Calculated properties

PBE+U predicts that Al6AgEu2Si4 (space group R-3m) has a highest spin magnetic moment among all atomic sites of 6.720 Bohr magnetons. DFT-PBEsol predicts that the (110) surface of NbRuCoAl (space group P4mm) (8.7 Å film) (remark: doubtful) has an electronic density of states near the Fermi level (within about 0.2 eV) of 0.495 states/eV per atom. DFT (r2SCAN) gives B33 HfPt (space group Cmcm) a formation energy from the elements of -1.2 eV atom⁻¹. Experiment gives it a formation enthalpy of -226 kJ/mol (experimental value quoted from Gachon et al.). PBEsol0 gives GaBAs2 (space group P-4m2) a calculated minimum direct band gap of 1.926 eV. SevenNet-0 (machine-learned potential) gives VTaN2 (space group Imm2) a softest optical mode frequency at q = 0 (negative if unstable) of 148.3 1/cm. PBEsol+D3(BJ) predicts that AuIn2 (space group Fm-3m) has an electronic density of states near the Fermi level (within about 0.2 eV) of 0.324 states/eV per atom and a Fermi-surface average of v_F of 11.91 10⁵ m/s. PBE0 predicts that TaScO3F2 (space group Pba2) has a formation energy from the elements of -3.5 eV atom⁻¹. PET-MAD-S 1.6 (machine-learned potential) gives cubic TaKO3 a longitudinal sound velocity v_l (polycrystalline) of 6.963 km/s, a transverse elastic wave velocity in the polycrystal of 4.105 km/s and a Debye temperature from elastic wave velocities of 579.9 K. When TaKO3 (Pm-3m) is measured, the Debye temperature is 311 K (single crystal). DFT (r2SCAN) gives Ca2Ac3Ni2N3 (space group Cmmm) a volumetric mass density of 7.28 g cm⁻³, a signed distance to the hull of all other phases (positive above) of 59 meV per atom, a cohesive energy of the solid of 4.63 eV atom⁻¹ and a Fermi-level density of states of 0.28 per eV per atom. DFT-PBEsol predicts that rocksalt BaS (space group Fm-3m) (biaxial ε_∥ = +1.5%, (111) plane) has a volume of 32 Å^3/atom. When unstrained BaS (Fm-3m) is measured, the volume is 32.58 Å³/atom (diffraction). DFT (r2SCAN) predicts that GaMgLi (space group P-62m) has a net magnetic moment μ of 0.0 μB/atom. DFT-PBEsol gives RuO2 (space group P42/mnm) (-1.5% biaxial strain in the (001) plane) a room-temperature resistivity of 34 μΩ cm. In the lab, unstrained RuO2 (P42/mnm) shows a resistivity of 35 μΩ cm. r²SCAN+U gives VFeCdO5 (space group C2/c) a volumetric mass density of 4.79 g cm⁻³ and a signed distance to the hull of all other phases (positive above) of 60 meV per atom. SevenNet-0 (machine-learned potential) gives Hf2CuAl (space group P3m1) a Voigt–Reuss–Hill shear modulus of 12.94 GPa, a modulus of elasticity (Hill average) of 36.80 GPa, an elastic stiffness coefficient c11 of 90.66 GPa, an elastic stiffness coefficient c12 of 76.68 GPa, an elastic stiffness coefficient c13 of 63.89 GPa and an elastic stiffness coefficient c33 of 123.5 GPa. G0W0@HSE06 predicts that TlTeO3F3 (space group R3) (start: HSE06) has a lowest direct HSE06+G0W0 bandgap of 3.49 eV and an E_g^dir − E_g (HSE06+G0W0) of 0.06 eV. DFT-PBEsol gives cubic SrF2 a calculated minimum direct band gap of 6.993 eV. r²SCANh predicts that RbLuW2O8 (space group Pccm) has a calculated VBM–CBM gap of 5.5 eV. DFT (LDA) gives ZrLi2N2 (space group P-3m1) (biaxial ε_∥ = -0.8%, (0001) plane) a hole eff. mass (directional harmonic avg.) of 0.502 m₀, an E_strained − E_unstrained of 1.885 meV per atom and a mean in-plane stress σ_∥ (positive = tensile) of -3.477 GPa. DFT-PBEsol gives ordered KI0.5Cl0.5 (space group P4/mmm) a bulk modulus of 14 GPa. DFT-PBE gives PdNiMn2 (space group I4/mmm) a formation energy from the elements of -0.2 eV atom⁻¹. DFT (r2SCAN) predicts that hexagonal HfB2 has a formation energy from the elements of -1.1 eV atom⁻¹. When it is measured, the formation enthalpy is -328.9 kJ/mol (hexagonal, 298 K). MACE-MPA-0 (machine-learned potential) gives Al2Ba3Si2 (space group Immm) a formation energy from the elements of -0.4 eV atom⁻¹. DFT (r2SCAN) predicts that Hf11GaN12 (space group P-6m2) has a formation energy from the elements of -1.8 eV atom⁻¹. DFT-PBEsol gives alpha-Ga (under an applied pressure of 20 GPa) (remark: doubtful) a cell parameter along the b axis of 7.179 angstrom. Measurements on Ga (Cmce) find a = 4.521, b = 7.662, c = 4.527 Å (293 K, on the paper's own axes). r²SCAN+U gives Mn5LiO6 (space group C2/m) a volumetric mass density of 5.05 g cm⁻³, a signed distance to the hull of all other phases (positive above) of 19 meV per atom and a Fermi-level density of states of 0.21 per eV per atom. DFT (r2SCAN) gives AuInSb (space group P4/nmm) (remark: doubtful) an electronic density of states near the Fermi level (within about 0.2 eV) of 0.332 states/eV per atom. DFT-PBE predicts that Ru8H3 (space group P-3m1) (no spin) has a formation energy from the elements of 0.1 eV atom⁻¹. DFT (r2SCAN) gives CoFeYGe2 (space group I-4m2) a maximum on-site magnetic moment of 2.83 Bohr magnetons, a magnetisation μ_0M of 0.61 T, an abs(P(E_F)) of 27 % and an energy by which FM order is favored over the best competing order of 14 meV per magnetic atom. PBE0 predicts that zincblende CdTe (space group F-43m) has a formation energy from the elements of -0.6 eV atom⁻¹. Experimentally, CdTe (F-43m) has a formation enthalpy of -92.5 kJ/mol (single crystal, 298 K). DFT-PBE gives ZnAgLuP2 (space group P3m1) a hole eff. mass (directional harmonic avg.) of 0.167 m₀. DFT (r2SCAN) gives VTa2Ti2C5 (space group I4/mmm) a net magnetic moment μ of 0.0 μB/atom. rev-vdW-DF2 predicts that a sheet of ordered W0.5Mo0.5O3 (space group Amm2) (1-layer slab) has a cleavage energy of 0.3 J/m².